r2SCAN gives NaInRuH₆ [No. 149] a lowest optical-branch frequency at the BZ center (negative for an imaginary mode) of 108.8 cm-1, an average electronic part of the relative permittivity of 4.399, an isotropically averaged refractive index n(λ → ∞) of 2.098 and an optical birefringence (extraordinary minus ordinary) of -0.553.

r2SCAN+U predicts that MnIn₂CrO₆ [No. 1] has an average electron effective mass of 2.60 mₑ.

r2SCAN+rVV10 gives SiBr₂Cl₂ [No. 15] an E_hull of 9 meV/atom, an atomization energy per atom of 3.27 eV atom⁻¹ and a ρ of 2.82 g/cm^3.

r2SCAN shifted to the HSE06 gap gives AgMgScF6 [P-31c] an ordinary-ray index of refraction at a wavelength of 589 nm of 1.50 and a nc(589 nm) of 1.48.

r2SCAN predicts that the 121Sb Mössbauer parameters of La₄SnSb [No. 15] has a Sb isomer shift δ (vs. InSb) of 1.22 mm/s, an electric quadrupole interaction parameter eQV_zz for antimony of -3.85 mm/s, an electric field gradient Vzz at Sb of 8.77 ×10²¹ V/m² and an EFG asymmetry parameter η at the Sb site of 0.30.

r2SCAN gives La₂Pt₄AuP₃ [No. 115] an average La Bader charge of 1.71 e, an average Pt Bader charge of -0.62 e, an average Au Bader charge of -0.35 e and an average P Bader charge of -0.19 e.

r2SCAN predicts that HfNbBi₂ [No. 11] has a r2SCAN plasma frequency of 3.05 eV, a line resistivity at 8 nm linewidth and 300 K (square cross-section, r2SCAN) of 24.2 μΩ-cm, a phonon-limited resistivity at 77 K from the Ziman formula (r2SCAN) of 4.68 μΩ-cm, a τ_Drude (300 K, r2SCAN) of 22.5 fs, a temperature coefficient of resistivity (TCR) due to electron-phonon scattering at 300 K, calculated with r2SCAN of 0.348 % per K and a maximum-to-minimum directional resistivity ratio of 24.75.

r2SCAN+U predicts that Fe₂PaWO₈ [No. 119] has a W 5d electron count per atom (filled states) of 2.9, an occupied W 5d band center relative to the valence band maximum of -5.84 eV, an O 2p electron count per atom (filled states) of 4.9 and an occupied O 2p band center relative to the valence band maximum of -3.93 eV.

r2SCAN predicts that CaMn₂As₂ [No. 164] ((0001)-plane biaxial strain: +2%) (remark: not the ground state) has a N(E) within ~0.2 eV of EF of 0.236 states/eV per atom, a spin polarisation in the vicinity of the Fermi level of -55.85 %, a maximum local spin moment of 4.496 μ_B, a strain energy of 6.664 meV/atom and a mean in-plane normal stress in the tension-positive convention of 2.419 GPa.

r2SCAN gives K2NiF4-type Ca₂GeO₄ [No. 139] ((001)-plane biaxial strain: +1.5%) an average electron effective mass of 0.43 mₑ.

r2SCAN+rVV10 gives LaI3 [Cmcm] a vibrational free energy F_vib at T = 50 K of 14 meV/atom, a vibrational free energy F_vib at T = 100 K of 5 meV/atom, a vibrational free energy F_vib at T = 200 K of -29 meV/atom, a vibrational free energy F_vib at T = 298 K of -74 meV/atom, a vibrational free energy F_vib at T = 600 K of -259 meV/atom and a vibrational free energy F_vib at T = 1000 K of -564 meV/atom.

GFN1-xTB (tight binding) predicts that SC16 GaAs ((001)-plane biaxial strain: +2.4%) has an average volume per atom of 22.8 Å3/atom. When unstrained GaAs (F-43m) is measured, the volume is 22.59 Å³/atom (diffraction).

r2SCAN+rVV10 gives Fm-3m Na2S(110) on Pnma CaSc2O4(001) a work of interfacial separation of 0.76 J/m2, a closest atomic contact across the interface of 2.47 Å and an interface dipole (ID) of 0.40 eV.

r2SCAN predicts that one niobium and one silicon atom with their lattice sites swapped in Nb₅Si₃ [No. 140] (charge: 0) has a ΔE for site exchange of a nearby atom pair of 4.31 eV.

r2SCAN+rVV10 gives C₁₂H₂₂O₄Pb [No. 2] an E_hull of 56 meV/atom, an atomization energy per atom of 4.45 eV atom⁻¹, a ρ of 2.19 g/cm^3 and a heat of formation with spin-orbit effects included of -0.382 eV atom⁻¹.

r2SCAN gives Ba₃NdRu₂O₉ [No. 176] (remark: 4f levels left out; 4f moments left out) a calculated dE_g^dir/d ln V of 2.39 eV, a log-log slope of magnetic moment versus volume of 0.14 and a hydrostatic bulk modulus of 123 GPa.

HSE06 with spin–orbit coupling gives p-type carriers in SrAg₂V₄O₁₂ [No. 125] (remark: The holes are so heavy that they may hop rather than move in bands, which the calculation assumes) a Seebeck coefficient at 600 K and a carrier concentration of 1e+18 cm⁻³ of 780 μV K⁻¹, a Seebeck coefficient at 600 K and a carrier concentration of 1e+19 cm⁻³ of 582 μV K⁻¹, a Seebeck coefficient at 600 K and a carrier concentration of 1e+20 cm⁻³ of 383 μV K⁻¹ and a Seebeck coefficient at 600 K and a carrier concentration of 1e+21 cm⁻³ of 184 μV K⁻¹.

r2SCAN with spin–orbit coupling predicts that Ba₂YInSe₅ [No. 36] has a Seebeck coefficient at zero doping and 900 K with 1/τ(E) ∝ DOS(E) of -837 μV K⁻¹.

r2SCAN+U predicts that MnNpBr₆ [No. 148] has a ⟨V_Bader⟩(Mn) of 12.5 Å³, a ⟨V_Bader⟩(Np) of 19.8 Å³ and a ⟨V_Bader⟩(Br) of 36.6 Å³.

HSE06 gives Si on Te's site in amorphous TeO2 (mean over sites) (remark: this method failed its lab check; a learned potential made the glass; the carrier often lies away from the defect) a (2-/0) level relative to the valence band maximum of 2.53 eV and a (2-/0) level's depth below the conduction band minimum of 1.39 eV.

r2SCAN+rVV10 gives MgHgUI₆ [No. 149] a 300 K effective density of valence-band states NV of 8.3e+18 cm^-3, an energy separation to the next valence band of the same spin of 0.55 eV and a magnitude of the VBM offset between spin channels of 0.18 eV.

r2SCAN+rVV10 predicts that C₁₂H₁₀MnN₂O₆ [No. 15] has a shear elastic modulus of 12.6 GPa, a tensile modulus of 32.3 GPa, a negative ratio of transverse to axial strain of 0.28, a ρ of 1.96 g/cm^3, a hydrostatic bulk modulus of 20.2 GPa and a universal elastic anisotropy (AU) of 2.4.

r2SCAN with spin–orbit coupling predicts that Sc₂FeNiC [No. 123] has a nickel orbital moment m_orb for S ∥ c of 0.046 μ_B and an orbital moment of Ni for a-axis magnetisation of 0.037 μ_B.

r2SCAN predicts that Sc2Se3 [R-3] (at 600 K) has a κ_lat (a axis) of 2.4 W/(m K), a κL,b of 2.4 W/(m K) and a lattice part of the thermal conductivity along c of 1.7 W/(m K).